DFT results

crystal; symmetry; system; theory; remark; result; observed
Ti4Ir2Zn3; C2/m; -; r2SCAN; elastically unstable; "elastic stiffness constant C44 3.4 GPa; elastic stiffness constant C55 16.6 GPa; elastic stiffness constant C66 50.5 GPa; elastic stiffness constant C15 -1.7 GPa; elastic stiffness constant C25 16.1 GPa; elastic stiffness constant C35 -2.1 GPa"; -
K2Ba2Zr2Nb10O17F2; I4/mmm; -; r2SCAN; -; magnetic moment per atom 0.0 μB/atom; -
MoCrRh4; Amm2; -; r2SCAN; -; "⟨q_Bader⟩(Mo) 0.86 e; ⟨q_Bader⟩(Cr) 0.90 e; ⟨q_Bader⟩(Rh) -0.44 e"; -
FeCo5In4; P4/mmm; -; r2SCAN; -; "450 nm reflectance 48 %; 550 nm reflectance 54 %; 633 nm reflectance 50 %; 650 nm reflectance 50 %"; -
C15H17ClN2; P-1; -; r2SCAN+rVV10; -; conduction-band effective mass 12.00 mₑ; -
Co2Pd2O7; Fd-3m; at 600 kelvin; r2SCAN+U; "metallic, and in good metals electrons carry most of the heat; the lattice part leaves out scattering by electrons, so may be too high"; "phononic part of the thermal conductivity 3.6 W m⁻¹ K⁻¹; isotopically pure lattice thermal conductivity 3.6 W m⁻¹ K⁻¹; phonon thermal conductivity κ_ph in grains of size 100 nm 3.1 W m⁻¹ K⁻¹; lattice component of thermal diffusivity 0.97 mm²/s; ρc_v 3.77 MJ/(m³ K); specific-heat-weighted anharmonic phonon linewidth in percent of frequency 5.4"; -
RaTe2; C2/c; -; LAK; -; conduction-band effective mass 0.17 mₑ; -
LiBeP; P6_3/mmc; -; LDA; -; mean atomic volume 11 Å3/atom; LiBeP (P4/nmm): volume = 13.15 Å³/atom (diffraction)
epsilon-HfH2; I4/mmm; -; r2SCAN; -; "ε_1 at 633 nm 0.08; optical dielectric constant (imaginary part, 633 nm) 18"; -
C7H6Cl2O3S; P-1; -; r2SCAN+rVV10; -; "elastic stiffness constant C24 -7.0 GPa; elastic stiffness constant C25 -3.8 GPa; elastic stiffness constant C26 1.2 GPa; elastic stiffness constant C34 -4.0 GPa; elastic stiffness constant C35 -1.7 GPa; elastic stiffness constant C36 3.5 GPa"; -
Ba2LaYS4; P2/m; -; r2SCAN+rVV10; -; "volume-specific absorption cross-section σ_abs/V of a small sphere in H₂O (400–700 nm) 9.3 μm²/μm³; volume-specific absorption cross-section σ_abs/V of a small sphere in H₂O (700–1350 nm) 40 μm²/μm³"; -
C22H12MnO8; P-1; at 300 K; r2SCAN+rVV10; -; "κ_ph ∥ a 1.8 W m⁻¹ K⁻¹; b-axis lattice thermal conductivity 2.2 W m⁻¹ K⁻¹; LTC along the c-axis 2.1 W m⁻¹ K⁻¹"; -